Calculated properties

tetragonal Sc2MgPt9 (P4/mmm, No. 123)
functional: DFT-r2SCAN
Bader volume averaged over Sc sites: 9.0 Å3
Bader volume averaged over Mg sites: 5.0 Å3
Bader volume averaged over Pt sites: 18.2 Å3

monoclinic Y2SnTe4 (C2/m, No. 12)
functional: r2SCAN+rVV10 and r2SCAN
Fröhlich coupling constant α for electrons: 0.920
stabilisation energy of the electron polaron: 17 meV
polaron effective mass m*_p (electron): 0.35 m_e
hole polaron coupling constant (Froehlich alpha): 1.44
hole-polaron binding energy E_b: 27 meV
average LO phonon energy: 19 meV

rhombohedral Ca3MgPt8 (R3m, No. 160)
functional: DFT-r2SCAN
optical absorption per unit volume of a small spherical particle in water between 400 and 700 nm: 18 μm²/μm³
optical absorption per unit volume of a small spherical particle in water between 700 and 1350 nm: 5.0 μm²/μm³

MoP (I41md)
functional: DFT-r2SCAN
remark: without LO-TO splitting
highest optical phonon frequency at Γ: 440 cm-1
observed: MoP (P-6m2): highest zone-centre phonon = 409 cm⁻¹ (single crystal, Raman at room temperature)

orthorhombic BaUS3 (Imma, No. 74)
functional: r2SCAN+rVV10
energy above the convex hull: 30 meV atom⁻¹
crystal binding energy relative to isolated atoms: 5.59 eV/atom
density: 5.55 g/cc
observed: BaUS3 (GdFeO3 type, Pnma): density = 5.6 g/cm³ (X-ray density, X-ray powder diffraction)

P63/mmc MoTe2(0001) on F-43m BeSe(110), fit 2
functional: r2SCAN+rVV10 with HSE06 band edges
E_v(MoTe2) - E_v(BeSe): 1.24 eV
E_c(MoTe2) - E_c(BeSe): -0.883 eV

BaPdS2(110)/silver aluminum selenide (110) heterointerface
functional: r2SCAN+rVV10 with HSE06 band edges
E_v(BaPdS2) - E_v(AgAlSe2): 0.34 eV
E_c(BaPdS2) - E_c(AgAlSe2): -0.77 eV

Ag0.875Cu0.125InSe2 (I-42d, No. 122), disordered solid solution
functional: r2SCAN+rVV10
average volume per atom: 27 Å³/atom

NZP-type SrZr4(PO4)6(0001) surface, Zr termination above 3 O, from the bulk band edges
functional: DFT-HSE06
surface electron affinity: 3.1 eV

triclinic C10H12CdN4O4 (P-1, No. 2), electrons as charge carriers
functional: HSE06 + spin-orbit coupling
thermoelectric power at 600 K and a carrier density of 1e+18 cm⁻³: -708 μV K⁻¹
thermoelectric power at 600 K and a carrier density of 1e+19 cm⁻³: -510 μV K⁻¹
thermoelectric power at 600 K and a carrier density of 1e+20 cm⁻³: -312 μV K⁻¹
thermoelectric power at 600 K and a carrier density of 1e+21 cm⁻³: -116 μV K⁻¹

Ruddlesden-Popper Sr2NdMn2O7
functional: r2SCAN+DMFT at 600 K
remark: 4f levels left out
percentage of magnetic-ion-derived states at the poorer edge of the DMFT gap E_g, reported as 0 if E_g is zero or set by a wide band: 0.00 %

AgMnInTe3 (Cm)
functional: r2SCAN+rVV10
remark: without LO-TO splitting
highest optical phonon frequency at Γ: 201 cm-1